Experimental results

formula & method & cell volume [Å³] \\
\hline
SrSi2Au2 (I4/mmm, Z = 2, diffraction) & experiment & 193.6 \\
EuMg2Bi2 (P-3m1, 5 atoms per cell, 173 K, diffraction) & experiment & 154.5 \\
YCd3 (Cmcm, Z = 4, diffraction) & experiment & 370.2 \\
NiH4C2S4N2 (P21/c, 52 atoms per cell, diffraction) & experiment & 768.9 \\